Simulation summary

formula & space group & system & theory & remark & calculated band gap [eV] & experimental value \\
\hline
Sc2Rh4Cu2B & I4/mmm & - & hybrid DFT (HSE06) & - & 0.00 & - \\
GeS2 & I-42d & +1.5% biaxial strain in the (001) plane & mTASK & - & 3.97 & unstrained GeS2 (amorphous): optical gap 3.15 eV \\
LiN2 & P63/mmc & - & hybrid DFT (HSE06) & - & 0.00 & - \\
Bi2TeO6 & Cmce & - & TPSS & - & 1.42 & - \\
Mg5Pd6Sb & Cmmm & - & DFT (r2SCAN) & - & 0.00 & - \\
K2NaLiTeSe & I212121 & - & AK13 & - & 5.53 & - \\
SrYNO & P4/mmm & in the unit cell of CaYNO & hybrid DFT (HSE06) & - & 1.03 & - \\
inverse perovskite Sr3GeO & Pnma & - & hybrid DFT (HSE06) & - & 0.73 & - \\
CuCoBr2I2 & P1 & - & r2SCAN+rVV10 & - & 0.00 & - \\
Li2Ag4P6O18·2H2O & P-1 & - & hybrid DFT (HSE06) & - & 4.29 & - \\
lutetium orthovanadate & Cmcm & - & DFT (r2SCAN) & - & 3.62 & LuVO4 (I41/amd): band gap 3.76 eV (optical absorption) \\
SrCaSb & I4/mmm & - & hybrid DFT (HSE06) & - & 0.59 & - \\
orthorhombic palladium diselenide & Pbca & with r2SCAN cell and atomic positions & QSGW & - & 1.13 & band gap 0.5 eV (layered pentagonal, optical transmission and reflection) \\
Pr2CrO6 & C2/c & - & hybrid DFT (HSE06) & 4f levels left out & 3.10 & - \\
VSeCl & P21/m & - & rVV10 & doubtful: the run may have ended in a false, metastable or unconverged electronic or spin state & 0.00 & - \\
SiTeS & C2/m & - & hybrid DFT (HSE06) & - & 2.12 & - \\
HfTi3Si2C6 & P3m1 & +0.8% [11-20] uniaxial strain & WC & - & 0.73 & - \\
CdGeIn2O5 & P3m1 & - & rev-vdW-DF2 & doubtful: the gap is so narrow that the bands may be crossed or inverted & 0.10 & - \\
defect chalcopyrite zinc gallium selenide & I-4 & - & GW (G0W0 from r2SCAN) & - & 2.90 & band gap 2.2 eV (defect chalcopyrite, 298 K, approximate) \\
Mn2Co3Pd7 & P-3m1 & - & DFT (r2SCAN) & - & 0.00 & - \\
Sr2Ag12Al5 & R-3m & - & DFT (r2SCAN) & - & 0.00 & - \\
Tl3NpO6 & Fm-3m & - & DFT (r2SCAN) & - & 0.37 & - \\
NH4K5Zn4Sn5S17 & I-4m2 & - & hybrid DFT (HSE06) & - & 2.59 & - \\
RuWO5 & Amm2 & - & hybrid DFT (HSE06) & - & 0.00 & - \\
CdI2-type palladium ditelluride & - & +1.5% shear, axes [0001] and [1-100] & DFT (r2SCAN) & - & 0.00 & unstrained PdTe2 (P-3m1): band gap 0 eV (a metal, no gap) \\
TiGe2O6 & P-31m & - & PBEsol+DMFT & - & 3.76 & - \\
Sr2ZnWO6 & P21/c & - & hybrid DFT (HSE06) & - & 4.61 & - \\
LaNiGe & I41md & in the unit cell of LaIrGe & DFT (r2SCAN) & - & 0.00 & - \\
AgCl3 & R-3m & - & hybrid DFT (HSE06) & - & 1.70 & - \\
HfSSe & P3m1 & P = 8 GPa & HSE06+D3(BJ) & - & 0.35 & - \\
TlScSe2 & R-3m & - & DD-RSH-CAM with spin-orbit coupling & - & 0.97 & - \\
Ru3Mo3Ni2 & P4mm & - & DFT-PBEsol & - & 0.00 & - \\